Task: estimate the DFT-r2SCAN result for MoNi9Si2 (P4/mmm).
Answer: absorption of a small sphere in water (400 to 700 nm) 12 μm²/μm³ and absorption of a small sphere in water (700 to 1350 nm) 2.7 μm²/μm³

Task: estimate the DFT-r2SCAN result for TaCo2 (I4/mmm) (remark: doubtful: the cell is unstable against strain in DFT).
Answer: shear modulus (Hill average) 94.81 GPa, Young's modulus (Hill average) 247.2 GPa, Poisson's ratio (Hill average) 0.304, longitudinal speed of sound in a polycrystal 5.200 km/s, transverse speed of sound in a polycrystal 2.760 km/s and elastic Debye temperature 387.7 K

Task: estimate the r2SCAN+rVV10 result for AgCaSb (P6_3mc, no. 186) (T/K = 300).
Answer: lattice thermal conductivity (a) 1.4 W/(m K), lattice thermal conductivity (b) 1.4 W/(m K) and lattice thermal conductivity (c) 1.5 W/(m K)
In the lab, AgCaSb (Pnma) shows a thermal conductivity of 0.59 W/(m K) (polycrystal, 98% dense, 300 K, less the electrons' part, laser flash with Dulong-Petit heat capacity).

Q: What does DFT-r2SCAN give for CuRhSr2 (R3m, no. 160)?
A: The volume is 31.2 Å³ per atom.

Q: What does r2SCAN+rVV10 give for Ta (110) deposited on TiSi (110) (FeB structure)?
A: The spacing is 1.71 Å.

Task: estimate the mTASK result for ordered Rb0.5Li0.5Cl (Cmcm, no. 63).
Answer: theoretical widest gap near the Fermi level 9.890 eV and theoretical gap between filled and empty levels 9.890 eV

Q: What does DFT (LDA) give for Cu2CaSiTe4 (I-42m)?
A: The theoretical smallest direct gap is 1.291 eV.

Task: estimate the HISS result for Ru2MoNb3 (Cmmm, no. 65).
Answer: volume 15.7 Å³ per atom

Q: What does DFT-r2SCAN give for NiMo2WB3 (Cmcm, no. 63)?
A: The absorption of a small sphere in water (400 to 700 nm) is 12 μm²/μm³ and the absorption of a small sphere in water (700 to 1350 nm) is 4.0 μm²/μm³.

Task: estimate the DFT-HSE06 result for CuIr (P4/nmm, no. 129).
Answer: theoretical band gap 0.00 eV

Task: estimate the DFT-r2SCAN result for TaZrC (Pmmn, no. 59).
Answer: permittivity at 633 nm (ε1) 2.8 and permittivity at 633 nm (ε2) 23

Q: What does r2SCAN+D3(BJ) give for TaPd3TeSe7 (Pm, no. 6) (+2.4% [001] uniaxial strain, lateral dimensions fixed) (remark: doubtful)?
A: The longest distance from Pd to its first shell of neighbours is 3.322 Å.

Task: estimate the DFT-r2SCAN result for AlIn2 (I4/mcm, no. 140).
Answer: resistivity times mean free path along worst axis 8.82 ×10⁻¹⁶ Ω m²

Q: What does DFT-r2SCAN give for ScYLa (P4/nmm, no. 129)?
A: The mean Bader basin volume (La) is 37.7 Å³, the mean Bader basin volume (Y) is 29.6 Å³ and the mean Bader basin volume (Sc) is 29.8 Å³.

Q: What does DFT-PBEsol give for Ti2CrCoPt2Al2 (Pmmm)?
A: The density is 9.939 g/cm³ and the mean distance to the nearest neighbour is 2.570 Å.

Q: What does DFT-r2SCAN give for Co3VTi2 (P4/mmm, no. 123)?
A: The absorption of a small sphere in water (400 to 700 nm) is 7.2 μm²/μm³ and the absorption of a small sphere in water (700 to 1350 nm) is 4.8 μm²/μm³.